tolbachite (CuCl2) (C2/m); RPBE; spin magnetic moment of Cu: 0.49 μ_B; vs lab value: ordered moment = 0.5 μB (for Cu, at 2 K, by neutron diffraction, on a powder)